Calculated properties

CsNa3P4O12·4H2O (Imm2, orthorhombic) by r2SCAN+rVV10 -> cell volume per atom 11.8 Å3/atom [observed: volume = 12.39 Å³/atom (diffraction)]
LaInSe3 (Pnma) by r2SCAN+rVV10 -> cell volume per atom 26.4 Å3/atom
Ca2Zn (I4/mmm, tetragonal) by r2SCAN meta-GGA -> cell volume per atom 30.2 Å3/atom
ordered Zr0.5Ti0.5Te2 (P2/m, monoclinic), ε_[001] = -3%, uniaxial by r2SCAN+rVV10 -> cell volume per atom 28.5 Å3/atom